Computed values

Within r²SCAN+rVV10, Cs4RbK3I8 (R-3m) is found to have a theoretical E_gap of 4.42 eV.

In2GaAsBi2 (Imm2, orthorhombic) was studied in TASK, where its theoretical E_gap equals 0.00 eV.

Within HSE06, Ca5C2Se (Cm, monoclinic) is found to have a theoretical E_gap of 0.00 eV.

Within HSE06, SrCaWO5 (P1) is found to have a theoretical E_gap of 5.23 eV.

Within vdW-DF-C09, NbCr4Mo2 (R-3m, rhombohedral) (in the VCr4Mo2 lattice) is found to have a theoretical E_gap of 0.00 eV.

Within PBEsol, CsHgBrCl2 (P21/m) is found to have a theoretical E_gap of 2.79 eV.

Within HSE06, Zn3W2O9 (P21/m) is found to have a theoretical E_gap of 5.25 eV.

LuAgSe2 (P-3m1, trigonal) was studied in HSE06, where its theoretical E_gap equals 2.04 eV.

Eu(SeO3)Br (Pnma, orthorhombic) was studied in HSE06, where its theoretical E_gap equals 2.26 eV.

Sr4MnP4 (P4_2/nmc, tetragonal) was studied in HSE06, where its theoretical E_gap equals 0.00 eV.

Within HSE06, the (001) face of MgB4 (Pnma, orthorhombic) (7.4 Å thin film) is found to have a theoretical E_gap of 0.26 eV.

Rb2CaYbSb2 (P-4m2) was studied in HSE06, where its theoretical E_gap equals 1.89 eV.

Within HSE06, ordered Cd0.8Zn0.2O (Cmc2_1, orthorhombic) is found to have a theoretical E_gap of 1.29 eV. In the lab, Cd0.8Zn0.2O (alloy, Fm-3m) shows an optical gap of 2.52 eV (film, Optical gap).

Within HSE06, Pd2InS3 (P-3m1, trigonal) is found to have a theoretical E_gap of 0.00 eV.

The (100) face of KMnCl3 (P4/mbm, tetragonal) (3.4 Å thin film) was studied in HSE06+SOC (remark: not the ground state), where its theoretical E_gap equals 3.72 eV.

Nb5In3 (Cmmm, orthorhombic) was studied in HISS, where its theoretical E_gap equals 0.00 eV.

Within evGW0@PBEsol, AgZn2AlSe3S (Cm) is found to have a theoretical E_gap of 2.50 eV.

ordered TiPtGe0.5Si0.5 (R3m, rhombohedral) (uniaxial strain ε = -0.75% along [0001]) was studied in GLLB-SC, where its theoretical E_gap equals 1.42 eV.

Within LDA, CoNiSn4 (R-3m, rhombohedral) is found to have a theoretical E_gap of 0.00 eV.

Within HSE06, Ag3Sn2 (C2/m, monoclinic) is found to have a theoretical E_gap of 0.00 eV.

Within r2SCAN, ordered ZrZnIn0.5Al0.5 (P-6m2, hexagonal) is found to have a theoretical E_gap of 0.00 eV.

orthorhombic GeS2 (Fdd2) was studied in LAK, where its theoretical E_gap equals 2.94 eV. Measurements on GeS2 (phase not stated) find a band gap of 3.4 eV.

YSH (P6_3/mmc, hexagonal) (+2% (11-20) biaxial strain, out-of-plane dimension fixed) was studied in SCAN0, where its theoretical E_gap equals 3.92 eV.

ordered Sr0.5Ca0.5HfN2 (P4mm, tetragonal) (biaxially strained by +0.8% in the (001) plane) was studied in PBEsol, where its theoretical E_gap equals 1.46 eV.